Simulation summary

[r²SCAN+rVV10] Pr2BiN (space group P4/nmm): atomic volume = 26.6 A^3/atom
[r²SCAN+rVV10] C₃₀H₂₄CoN₄O₈ (space group P1̄, no. 2): closest Co–O contact distance = 2.09 angstrom
[r²SCAN] Na₃SnSiO₇B (space group P2₁/m, no. 11): B 2p electron count per atom (filled states) = 1.1, mean energy of the filled boron 2p states measured from the valence band edge = -3.54 eV, O 2p electron count per atom (filled states) = 5.1, mean energy of the filled oxygen 2p states measured from the valence band edge = -2.49 eV
[r²SCAN+rVV10] La₂BaGeSe₂(101̄2) surface (space group P3̄m1, no. 164): electron work function = 3.22 eV
[r²SCAN] HfTiAg intermetallic (space group P4/nmm, no. 129): Hf 5d PDOS at EF (states/eV/Hf atom) = 0.54, Ti 3d PDOS at EF (states/eV/Ti atom) = 0.68, Ag 4d PDOS at EF (states/eV/Ag atom) = 0.031
[r²SCAN+U] Bi₂ZnCoO₆ (bismuth zinc cobalt oxide) (space group R3, no. 146): energy separation to the next valence band of the same spin = 0.02 eV
[HSE06 with spin–orbit coupling] InₓGa₁₋ₓAs (x = 0.375)–Al₀.₅Ga₀.₅As₀.₇₅Sb₀.₂₅ heterointerface grown on InP(001): conduction band offset ΔEc (positive if lower in the first layer) = 0.774 eV, valence band offset ΔEv (positive if lower in the second layer) = -0.017 eV, calculated band gap of the first layer = 0.602 eV, calculated band gap of the second layer = 1.359 eV
[r²SCAN] YZr₃Fe₈ intermetallic (space group R3m, no. 160): bulk elastic modulus = 125 GPa
[r²SCAN] AgAuZn₄ intermetallic (space group C2/m, no. 12): stiffness coefficient c46 = -3.7 GPa
[r²SCAN] wolframite-type ScTaO4 (space group P2/c), -1% uniaxial strain along [100]: εs = 22.2
[r²SCAN] TaWMoCr intermetallic (space group F4̄3m, no. 216): Ta 5d PDOS at EF (states/eV/Ta atom) = 0.21, W 5d PDOS at EF (states/eV/W atom) = 0.28, Mo 4d PDOS at EF (states/eV/Mo atom) = 0.46, Cr 3d PDOS at EF (states/eV/Cr atom) = 0.85
[r²SCAN] NASICON-type RbSn₂P₃O₁₂: P 3p electron count per atom (filled states) = 1.1, mean energy of the filled phosphorus 3p states measured from the valence band edge = -4.81 eV, O 2p electron count per atom (filled states) = 5.1, mean energy of the filled oxygen 2p states measured from the valence band edge = -2.46 eV
[r²SCAN] FeSi₄P₄ (space group P1, no. 1) (remark: signs depend on the cell's orientation): piezoelectric modulus e21 = 0.00 C/m2, piezoelectric modulus e22 = 0.16 C/m2, piezoelectric modulus e23 = 0.11 C/m2, piezoelectric modulus e24 = 0.02 C/m2, piezoelectric modulus e25 = 0.01 C/m2, piezoelectric modulus e26 = 0.02 C/m2
[r²SCAN] Hf₂PdSb (hafnium palladium antimonide) (space group P2₁/m, no. 11), 121Sb Mössbauer effect: Sb Mössbauer isomer shift with respect to InSb = 2.31 mm/s, Sb quadrupole interaction eQV_zz = -1.81 mm/s, electric field gradient Vzz at Sb = 4.12 ×10²¹ V/m², antimony electric field gradient (EFG) asymmetry parameter = 0.93
[r²SCAN+rVV10] AgCuRe₂O₈ (silver copper rhenium oxide) (space group C2/m, no. 12): electron density-of-states effective mass = 3.1 mₑ, 300 K effective density of conduction-band states NC = 1.4e+20 cm^-3, energy offset of the second conduction band from the first = 0.12 eV, mh = 5.8 mₑ, hole density-of-states effective mass = 15 mₑ, VB effective density of states at 300 K = 1.4e+21 cm^-3
[r²SCAN] Ta₃W₃Mo₂ intermetallic (space group Immm, no. 71): real dielectric function ε1(633 nm) = -2.6, imaginary dielectric function ε2(633 nm) = 25
[r²SCAN+rVV10] CsBr₂Cl₄ (space group I4̄2d, no. 122): formation energy from the elements = -0.77 eV/atom
[r²SCAN] Ta₃Mn intermetallic (space group P4/mmm, no. 123): interband contribution to ε2 at 3 eV = 22, interband contribution to ε2 at 5 eV = 13
[r²SCAN] Nd₃FeGaS₇ (neodymium iron gallium sulfide) (space group P6₃, no. 173): atomic volume = 22.0 A^3/atom; vs experiment: volume = 21.49 Å³/atom (293 K, diffraction)
[r²SCAN] CrMn4Ga (space group C2/m): stiffness coefficient c46 = 0.0 GPa
[r²SCAN+rVV10] Sn₂Cd₂AsP₃ (space group C2, no. 5): electron density-of-states effective mass = 0.059 mₑ, 300 K effective density of conduction-band states NC = 3.6e+17 cm^-3, energy offset of the second conduction band from the first = 0.96 eV, mh = 0.37 mₑ, hole density-of-states effective mass = 0.45 mₑ, VB effective density of states at 300 K = 7.5e+18 cm^-3
[strained cells' levels (r²SCAN, without spin-orbit coupling)] Mg₃Te₂Se (space group Cmc2₁, no. 36), temperature: 600, bands: hse06, carriers: holes, doping: 19: DP constant for holes = 2.2 eV
[r²SCAN] molybdenum phosphide (space group I4₁md, no. 109): average Mo Bader charge = 0.82 e, average P Bader charge = -0.82 e
[GGA-PBEsol] ordered W₀.₅Mo₀.₅O₃ (space group R3m, no. 160), uniaxially strained by -1% along [0001]: frequency of the lowest Γ-point optical mode (negative values denote imaginary frequencies) = -42.28 1/cm